Simulation summary

Compound & Symmetry & System & measured & Functional & Remark & Result \\
\hline
LaV3O9 & P21/m & electrons & - & r2SCAN+SOC & - & thermoelectric power at 600 K and a carrier density of 1e+18 cm⁻³ -773 μV K⁻¹; thermoelectric power at 600 K and a carrier density of 1e+19 cm⁻³ -575 μV K⁻¹; thermoelectric power at 600 K and a carrier density of 1e+20 cm⁻³ -377 μV K⁻¹; thermoelectric power at 600 K and a carrier density of 1e+21 cm⁻³ -181 μV K⁻¹ \\
SnTeSe4 & C2/m & - & - & r²SCAN & - & r2SCAN gap without SOC 0.22 eV \\
BaCe$_2$NpN$_5$ & Immm, orthorhombic & - & - & r²SCAN & - & formation energy relative to the convex hull 7 meV/atom; cohesive energy 5.70 eV atom⁻¹; crystal density 7.99 g/cm³; formation energy with SOC -1.476 eV atom⁻¹ \\
Pd2AuSn4 & R-3m & - & - & r²SCAN & - & EFG V$_{zz}$ (Pd) -2.35 ×10²¹ V/m²; asymmetry parameter of the electric field gradient at Pd 0.00; magnitude of the Pd quadrupole coupling constant 37.4 MHz; position of the highest-frequency peak in the palladium NQR spectrum 11.2 MHz \\
Li$_2$TlScCl$_6$ & R$\bar{3}$, rhombohedral & - & - & r2SCAN+rVV10 shifted to the HSE06 gap & - & photon energy hν at the 1 per micron onset of direct absorption 5.13 eV; theoretical optical absorption onset relative to E$_g$ 0.32 eV; photon energy hν at the 10 per micron onset of direct absorption 5.19 eV; α at 589 nm (direct transitions only) 0.00 per μm; η$_{max}$ of an ideal 0.5 μm thick solar cell (direct transitions only) 0.0 % \\
Ni(111)/MgWO$_4$(010) interface & - & - & - & r2SCAN+rVV10 & - & interfacial distance 2.04 angstrom \\
W$_3$TeO$_{12}$ & P1, triclinic & (100) surface plane, outermost layer 2 O, subsurface O and 2 W and, on the other side, outermost layer 2 O, subsurface O and WTe & - & r²SCAN & - & mean surface energy γ 1.06 J/m²; height of occupied surface states above the valence-band maximum (VBM) 0.79 eV; average of the principal surface stresses (mean of both faces, tension positive) -0.8 N/m \\
Sr2Sn(Se4)(OH)6·6H2O & P-1 & electrons & - & HSE06+SOC & - & (PF/τ)_max (300 K) 9.1 ×10¹⁰ W/(m K² s); (PF/τ)_max (600 K) 19 ×10¹⁰ W/(m K² s); (PF/τ)_max (900 K) 28 ×10¹⁰ W/(m K² s) \\
La$_2$PdCuGe$_2$ & P$\bar{6}$m2, hexagonal & 6 GPa & - & r²SCAN & - & lowest zone-centre optic mode frequency (negative when imaginary) 19.65 cm^-1 \\
Ag3NiNbO5 & C2/m & - & - & r2SCAN+U & - & enthalpy of formation -1.4 eV atom⁻¹ \\
Cs$_3$TlCe$_2$Te$_6$ & C2/m, monoclinic & - & - & HSE & - & theoretical bandgap energy 1.0 eV \\
PbHfGeO$_5$ & C2/c, monoclinic & - & - & r2SCAN shifted to the HSE06 gap & - & long-wavelength limit of the optical refractive index n$_∞$ 2.03; clamped-ion dielectric permittivity ε(∞) 4.10; n(589 nm) 2.07; birefringence Δn at long wavelengths 0.046; birefringence value (Δn) at λ = 589 nm 0.047; constringence 31 \\
MgPbCdO$_2$ICl & Cm, monoclinic & - & - & GGA-PBEsol & - & enthalpy of formation -1.4 eV atom⁻¹ \\
BiZrIrO6 & P-31c & - & - & r²SCAN & - & G 55.9 GPa; Young's modulus E 148 GPa; Poisson coefficient 0.32; crystal density 8.03 g/cm³; bulk modulus under hydrostatic loading 134 GPa; universal anisotropy index A^U 0.61 \\
LiGeBO$_4$ & I$\bar{4}$, tetragonal & - & - & r²SCAN & without LO-TO splitting & maximum zone-center phonon frequency (no LO-TO splitting) 924 cm^-1 \\
cubic Cu(111)/hexagonal CaIn$_2$P$_2$(0001) stack & - & - & - & r2SCAN+rVV10 with HSE06 band edges & this method failed a lab check: a barrier's change between two metals on one substrate & n-type Schottky barrier height 1.21 eV; p-type Schottky barrier height -0.0712 eV \\
Ca$_2$InAlF$_8$ & P2/m, monoclinic & - & - & r²SCAN & - & mean atoms-in-molecules (AIM) charge on Ca 1.70 e; mean atoms-in-molecules (AIM) charge on In 0.95 e; mean atoms-in-molecules (AIM) charge on Al 2.64 e; mean atoms-in-molecules (AIM) charge on F -0.88 e \\
SnPTe$_3$ & Pc, monoclinic & - & - & r2SCAN+rVV10 & - & electron DOS effective mass 2.5 m_0; N$_c$ at 300 K 9.9e+19 cm⁻³; energy separation to the next conduction band 0.12 eV; effective mass (holes) 0.99 m_0; valence-band density-of-states effective mass 2.1 m_0; effective density of states for holes at T = 300 K 7.4e+19 cm⁻³ \\
Ho3NSe3 & C2/c & - & - & r²SCAN & - & elastic constant C$_{46}$ -0.6 GPa \\
CaSnO$_3$ & Cmcm, orthorhombic & - & CaSnO3 (Pnma): thermal conductivity 0.0302 W/(cm K) (ceramic, 317.9 K, sample density 5.08 g/cm3, water absorption 0.57%, longitudinal heat flow) & r²SCAN & - & lowest zone-centre optic mode frequency (negative when imaginary) 90.14 cm^-1; average lattice thermal conductivity at 300 K 12.86 W/(m K); Tr(κ$_L$)/3 at 300 K with zero isotopic mass variance 13.11 W/(m K) \\
Ca$_2$YIn$_9$ & P4/mmm, tetragonal & - & - & r²SCAN & - & In–In nearest-neighbor distance 3.28 angstrom; shortest Y–In bond length 3.28 angstrom; shortest Ca–In bond length 3.29 angstrom \\
Mn$_6$OF$_{11}$ & Cm, monoclinic & - & - & r2SCAN+U & - & volume 13 A^3/atom \\
In$_2$GeS$_4$ & C2/m, monoclinic & (110) surface plane, outermost layer half a layer of Ge, subsurface S, from the bulk band edges & - & r²SCAN & - & conduction band minimum below the vacuum level 4.4 eV \\
Nb$_3$Rh$_2$Au & P4/mmm, tetragonal & - & - & r²SCAN & - & bare intraband plasma frequency ħω_p 5.90 eV; smallest eigenvalue of the unscreened plasma frequency tensor 5.27 eV; lowest volume plasmon energy E$_p$ 12.20 eV; −ε′/ε″ (633 nm) 0.22; solar-weighted absorptance of an optically thick sample 33 %; T$_{lum}$ (film thickness 10 nm) 17 % \\
Cr$_5$O$_2$(PO$_4$)$_2$ & P$\bar{1}$, triclinic & - & - & HSE & - & theoretical bandgap energy 3.6 eV \\
Ag$_6$ZnIn$_2$ & P4$_2$/mnm, tetragonal & (301) surface plane & - & r²SCAN & - & surface energy γ 0.7 J/m² \\
ZrSe2 & P-6m2 & sheet, 5 layers & ZrSe2 (P-3m1): surface electron affinity 5.02 eV ((001) face, photoemission threshold minus known band gap) & r2SCAN+D3(BJ) & - & conduction band minimum below the vacuum level 5.6 eV \\
SrPd$_4$Ga$_2$Al & R$\bar{3}$m, rhombohedral & - & - & r²SCAN & - & magnitude of the Ga quadrupole coupling constant 24.9 MHz; position of the highest-frequency peak in the gallium NQR spectrum 12.5 MHz; EFG V$_{zz}$ (Al) -0.32 ×10²¹ V/m²; asymmetry parameter of the electric field gradient at Al 0.00; magnitude of the Al quadrupole coupling constant 1.13 MHz; position of the highest-frequency peak in the aluminum NQR spectrum 0.339 MHz \\
Hf$_3$AlC$_2$ MAX phase & - & neutral vacancy on the Al sublattice, supercell of 36 atoms & - & r²SCAN & - & mean outward displacement of first-shell atoms from the defect site -0.001 angstrom; maximum atomic displacement in the host lattice 0.052 angstrom \\
Ba$_2$Ag$_2$Te$_3$ & C2/m, monoclinic & - & - & r2SCAN+rVV10 & - & electron DOS effective mass 0.66 m_0; N$_c$ at 300 K 1.3e+19 cm⁻³; energy separation to the next conduction band 0.30 eV; effective mass (holes) 0.52 m_0; valence-band density-of-states effective mass 0.85 m_0; effective density of states for holes at T = 300 K 2e+19 cm⁻³ \\
HfCo$_2$Ir & P4/mmm, tetragonal & - & - & r²SCAN & - & enthalpy of formation -0.4 eV atom⁻¹ \\
Na$_4$SnO$_4$ & P$\bar{4}$2$_1$c, tetragonal & (110) surface plane & - & r²SCAN & - & surface ionisation energy 4.5 eV \\